TlInS2 (thallium indium disulfide) [R3m, no. 160] / DFT (LDA) / calculated minimum direct band gap: 1.093 eV [experiment: TlInS2 (monoclinic layered, C2/c): smallest direct gap = 2.28 eV (300 K, optical measurements)]
Hf3Zr3IrBi2 [P-62m, no. 189] / DFT-r2SCAN / (ρλ)_max (worst transport axis): 59.0 ×10⁻¹⁶ Ω m²
Tl(NO3)2 [P1] / DFT-r2SCAN / formation energy relative to the convex hull: 0.0 meV per atom / atomization energy per atom: 3.61 eV/atom / ρ: 4.14 g/cm^3 / ΔH_f (incl. SOC): -0.401 eV/atom
GaSbO3 [R-3, no. 148] / r²SCAN+rVV10 / density of states effective mass for electrons: 4.4 m₀ / electron effective density of states (Nc) at 300 K: 2.3e+20 cm^-3 / gap to the next-higher conduction band: 0.81 eV / m_h: 0.99 m₀ / valence band DOS mass: 0.93 m₀ / effective density of states in the valence band at 300 K: 2.2e+19 cm^-3
Bi2ZnB2O7 (bismuth zinc oxyborate) [Pba2, no. 32] / DFT (LDA) (remark: of the electrons alone, at long wavelengths) / index of refraction (n): 2.17 / n_max − n_min: 0.0672
Cu3BiS4 [I-42m, no. 121] / DFT (LDA) / near-Fermi-level density of states (DOS, window half-width ≈ 0.4 eV): 0.587 states/eV per atom
Bi5O7(NO3) (pentabismuth heptaoxide nitrate) [P2_1/c, no. 14], Sn incorporated on the Bi sublattice (Sn_Bi), Wyckoff position 4e at (0.3, 0.56, 0.41), chemical potentials fixed by the host's decomposition products / r²SCAN with HSE06 band edges / formation energy in the -1 charge state with the Fermi level at the valence band maximum: 4.48 eV
Rb3LiCa2F9 [P-3m1, no. 164] / DFT-r2SCAN / average volume per atom: 16.2 Å^3/atom
amorphous Si65B35 oxide / r²SCAN+rVV10 (remark: a learned potential made the glass) / mass density: 2.078 g/cm^3 / E: 44.012 GPa / average cation coordination number: 3.652 / bond length (mean): 1.546 Å / E_form: -2.832 eV/atom
DyPSe4 [P-1, no. 2] / r²SCAN+rVV10 / electron effective mass m* (in-plane): 0.59 m₀ / density of states effective mass for electrons: 1.3 m₀ / electron effective density of states (Nc) at 300 K: 3.6e+19 cm^-3 / gap to the next-higher conduction band: 0.56 eV / m_h: 1.6 m₀ / effective hole mass in the layer plane: 1.5 m₀
I4_1/amd YSi2(001) on P6_3mc ZnS(10-10) [4H polytype] / r²SCAN+rVV10 / shortest interfacial contact distance: 2.51 Å / interface dipole: -0.621 eV
MgS2O7 [P-1] / DFT-r2SCAN / G: 21.7 GPa / E: 54.4 GPa / lateral contraction ratio ν: 0.26 / ρ: 2.47 g/cm^3 / bulk modulus: 31.7 GPa / universal elastic anisotropy index: 2.5